| formula | unit cell volume [Å³], experimental |
|---|---|
| PtO2 (P42/mnm, 6 atoms per cell, powder) | 62.96 |
| SrFe2As2 (I4/mmm, 10 atoms per cell) | 190.1 |
| MgTl (cP2, Pm-3m, Z = 1) | 48.23 |
| CsFe2Te3 (Cmcm, Z = 4, powder diffraction) | 777.4 |
| LaN (B1, Fm-3m, 8 atoms per cell) | 148 |
| CdSe (zinc blende, F-43m, 8 atoms per cell, perpendicular to surface, X-ray diffraction) | 224.4 |
| Tc (P63/mmc, 2 atoms per cell, diffraction) | 28.59 |
| Pd (Fm-3m, 4 atoms per cell) | 58.91 |
| NaBiI4O12 (Cc, 144 atoms per cell, 273 K, diffraction) | 2253 |
| CrBr3 (rhombohedral layered, R-3, hexagonal axes, Z = 6, 300 K, hexagonal setting, X-ray powder diffraction) | 622 |
| Zn4B6SeO12 (I-43m, Z = 2, 300 K, diffraction) | 453.6 |
| Ga6Ho (Ga6Pu type, P4/nbm, 14 atoms per cell) | 264.2 |
| NaAsF6 (R-3, hexagonal axes, Z = 3, powder XRD) | 344.7 |
| TaSi2 (hexagonal, P6222, 9 atoms per cell) | 130.1 |
| MgGa2O4 (spinel, Fd-3m, Z = 8, single crystal) | 568.9 |
| CeCoIn5 (tetragonal, P4/mmm, 7 atoms per cell) | 159.6 |
| Rb2NaScF6 (Fm-3m, Z = 4, powder X-ray diffraction) | 638.2 |
| Na2Ca3Al2F14 (verneite, I213, Z = 4, powder XRD Rietveld) | 1081 |
| NpCuSe2 (P21/c, 16 atoms per cell, 100 K, diffraction) | 350.3 |
| LuNiC2 (Amm2, Z = 2, single crystal, 298 K, single-crystal XRD) | 92.5 |
| BiSCl (Pnma, Z = 4, diffraction) | 309.4 |
| Ba2ZnAs2 (Ibam, Z = 4, 200 K, diffraction) | 602.8 |
| ScOs2 (hexagonal Laves C14, MgZn2-type, P63/mmc, Z = 4, 300 K, powder XRD) | 197.1 |
| CuSO4 (Pnma, Z = 4, single crystal, 100 K, single-crystal X-ray diffraction) | 270.6 |